First-principles data

Calculations on Ca4 Mg1 Ru1 (C2/c) with r²SCAN yield a magnitude of the Ru quadrupole coupling constant of 69.0 MHz and a highest Ru NQR frequency of 20.0 MHz.
With r²SCAN, we obtain for N5 Sc3 W1 (P2$_{1}$/m) a ρ of 5.77 g/cc and a cohesion energy of 6.49 eV/atom.
Calculations on LuKF4 (P4/mmm) with HSE06+BSE (remark: doubtful) yield a ground-state direct-exciton binding energy of 4.126 eV and an optical gap (lowest bright exciton) of 5.155 eV.
With r²SCAN, we obtain for Rb2HPO4 (P21) a mean net atomic charge of Rb from Bader analysis of 0.89 e, a mean net atomic charge of H from Bader analysis of 0.64 e, a mean net atomic charge of P from Bader analysis of 3.84 e and a mean net atomic charge of O from Bader analysis of -1.56 e.
Calculations on Bi2 La1 Sb1 (P4/mmm) with r2SCAN+rVV10 yield a perceptual lightness L* of 86, an a* coordinate in CIELAB color space of 1, a CIE 1976 b* coordinate of 4 and a CIELAB chroma C* of 4.
Calculations on B1 Co2 Ga2 Sr1 (P4/mmm) with r²SCAN yield a perceptual lightness L* of 69, an a* coordinate in CIELAB color space of -2, a CIE 1976 b* coordinate of -1 and a CIELAB chroma C* of 2.
Experiment gives C1 Cl1 N1 (Pmmn) at ambient pressure a volume of 21.63 Å³/atom (diffraction). Calculations on C1 Cl1 N1 (I4mm) (at p = 4.5 GPa) with SevenNet-0+D3(BJ) (machine-learned potential) yield a volume per atom of 16.2 A^3/atom.
Calculations on CeAu2Mg (Fm-3m) with GGA-PBEsol (remark: doubtful) yield a ⟨v$_{F}$⟩ of 1.944 10⁵ m/s.
With r2SCAN+U, we obtain for As2 Mg1 Ni1 O7 (P2$_{1}$/c) a b-axis hole mass m$_{h}$,b of 11 m_0 and a hole band mass in a direction inclined at 13° to [100] of 13 m_0.
With r2SCAN+rVV10, we obtain for Br6 Cs4 In1 (P4/mnc) a principal component of the electric field gradient at the cesium site of -6.67 ×10²¹ V/m², an asymmetry parameter η of the Cs EFG tensor of 0.43, a magnitude of the Cs quadrupole coupling constant of 0.553 MHz, a highest Cs NQR frequency of 0.116 MHz, a principal component of the electric field gradient at the indium site of -8.20 ×10²¹ V/m² and an asymmetry parameter η of the In EFG tensor of 0.00.
With HLE16, we obtain for Be1 Bi2 Cs1 K3 (R3m) (remark: doubtful) an orientationally averaged effective hole mass (harmonic average) of 2.738 m_0.
Calculations on Be3 Se2 Te1 (Imm2) (temperature: 300) with Boltzmann equation in r2SCAN+rVV10 yield an average lattice thermal conductivity at room temperature from the Boltzmann transport equation with r2SCAN of 47.63 W/(m K), a lowest directional κ$_{L}$ at room temperature (r2SCAN+vdW) of 40.3 W/(m K), a ratio of maximum to minimum directional lattice thermal conductivity at room temperature from the Boltzmann transport equation with the r2SCAN functional of 1.45, an average phonon linewidth-to-frequency ratio at room temperature from the Boltzmann transport equation with r2SCAN of 0.25 % and a ratio of coherence conductivity κ$_{c}$ to total lattice thermal conductivity κ$_{L}$ at room temperature (BTE with the r2SCAN functional) of 0.13 %.
With HSE, we obtain for the ordered Mg$_{0.2}$Hg$_{0.8}$S (100) surface (I-4m2) (MgHg$_{4}$S$_{5}$ termination above MgHg$_{4}$S$_{5}$, from the bulk band edges) a surface ionization potential (IP) of 6.27 eV.
With r²SCAN, we obtain for Al1 La2 Mg1 (P4/mmm) an optical dielectric constant (real part, 633 nm) of -2.7 and an imaginary relative permittivity (2nk) at 633 nm of 25.
Calculations on Ga5 Mg2 Zn4 (Immm) with r²SCAN yield a 3d-projected electron count per Zn site in the occupied bands of 10, a band center ε_3d − E$_{F}$ of occupied Zn states of -7.90 eV, a 4s-projected electron count per Ga site in the occupied bands of 1.3, a band center ε_4s − E$_{F}$ of occupied Ga states of -6.36 eV, a 4p-projected electron count per Ga site in the occupied bands of 2.6 and a band center ε_4p − E$_{F}$ of occupied Ga states of -4.12 eV.
Calculations on As2 Au1 Cs3 K2 (R-3m) with r2SCAN+rVV10 yield an energy separation between the two highest valence bands of 0.00 eV.